{"compound": "trirutile Li2CrF6", "space_group": "P42/mnm", "method": "GGA-PBE", "formation energy from the elements [eV/atom]": -2.73}
{"compound": "CrVO4-type AlPO4", "system": "compare: structure", "method": "PBEsol against the same structure", "PBEsol energy above the lower-energy polymorph reported for this attempt [meV per atom]": 38}
{"compound": "LiAgH3", "space_group": "R3c", "method": "PBE+D4", "electronic density of states near the Fermi level (within about 0.2 eV) [states/eV per atom]": 0.093}
{"compound": "Cd(OH)Br", "space_group": "P21/c", "method": "DD-r2SCANH with spin-orbit coupling", "calculated band gap [eV]": 5.25}
{"compound": "CsFeP2O7", "space_group": "P21/c", "method": "r2SCAN+U", "wavenumber of the softest optical mode at Γ across the two spin configurations [cm-1]": 43, "spin-phonon shift at the Brillouin zone centre [cm-1]": 2}
{"compound": "LiTiF5", "space_group": "P4/n", "method": "r2SCAN+rVV10", "calculated band gap [eV]": 5.02}
{"compound": "antiperovskite ZnCNi3", "method": "GGA-PBE", "volume [Å³ per atom]": 10.7}
{"compound": "VS2", "space_group": "R-3m", "system": "2D form, layer count 2", "method": "DFT-LDA", "cleavage energy Ecl [J/m^2]": 0.39}
{"compound": "MgTi4C2S", "space_group": "P-6m2", "method": "r²SCAN", "decomposition energy (negative if stable) [meV per atom]": 34, "density of states at the Fermi energy [per eV per atom]": 0.45}
{"compound": "ordered In0.5Ga0.5Se", "space_group": "P-3m1", "system": "(0001)-plane biaxial strain: +1.2%", "method": "PET-OMAD-S+D3(BJ) (machine-learned potential)", "lowest zone-center optical phonon frequency (negative if imaginary) [cm-1]": 22.21}
{"compound": "Fe3Ni2(10-11) slab", "space_group": "R-3m", "system": "9.9-Å-thick slab", "method": "GGA-PBE", "electron work function [eV]": 4.53}
{"compound": "CaSeO4", "space_group": "I41/a", "method": "a hybrid's calculation of manganese's light (HSE06 ΔSCF on r2SCAN+U's structure, scaled to measurement)", "Mn²⁺ emission energy [eV]": 2.56}
{"compound": "SbOBr", "space_group": "P4/nmm", "system": "sheet, 2 layers", "method": "PET-OMAD-S+D3(BJ) (machine-learned potential)", "cleavage energy Ecl [J/m^2]": 0.52}
{"compound": "LuRuCdH6", "space_group": "F-43m", "method": "PBEsol with the coupling to phonons", "Sommerfeld coefficient [mJ/(mol K²)]": 31.59}
{"compound": "orthorhombic K2Mn2(SO4)3", "method": "r2SCAN+U", "calculated band gap [eV]": 5.00}
{"compound": "BiSbSTe2", "space_group": "R3m", "system": "2D form, layer count 3", "method": "PBE+D3(BJ)", "cleavage energy Ecl [J/m^2]": 0.57}
{"compound": "Ir3Be2Si", "space_group": "P-3m1", "method": "GGA-PBEsol", "net spin moment [μB/atom]": 0.00}
{"compound": "CsCl-type MgPd", "space_group": "Pm-3m", "method": "r²SCAN", "electronic density of states near the Fermi level (within about 0.2 eV) [states/eV per atom]": 0.427, "average Fermi velocity [10⁵ m/s]": 8.364, "ħω_p (directional average) [eV]": 7.850, "mean ρ0 × λ over crystal directions [10⁻¹⁶ Ω m²]": 8.020}
{"compound": "Cu2O", "space_group": "Pn-3m", "system": "(001)-plane biaxial strain: +1%", "method": "DFT-LDA", "strain energy [meV per atom]": 0.324, "mean in-plane stress σ∥ (positive = tensile) [GPa]": 0.433}
{"compound": "PdSb", "space_group": "P63/mmc", "system": "wurtzite-type initial configuration", "method": "GGA-PBE", "volume [Å³ per atom]": 25.3}
{"compound": "Pd4Se", "space_group": "Cmcm", "method": "r²SCAN", "net spin moment [μB/atom]": 0.00}
{"compound": "CaPbTi2O6", "space_group": "Pmn21", "method": "r2SCAN+rVV10", "ρ_calc [g/cm³]": 6.25, "decomposition energy (negative if stable) [meV per atom]": 29, "cohesive energy per atom [eV/atom]": 6.25}
{"compound": "Rb3Mo7S14Cl3", "space_group": "P1", "method": "r2SCAN+rVV10", "ρ_calc [g/cm³]": 4.14, "decomposition energy (negative if stable) [meV per atom]": 46}
{"compound": "Sr3WN4", "space_group": "P-421c", "method": "r²SCAN", "ρ_calc [g/cm³]": 6.02, "decomposition energy (negative if stable) [meV per atom]": 139, "cohesive energy per atom [eV/atom]": 5.11}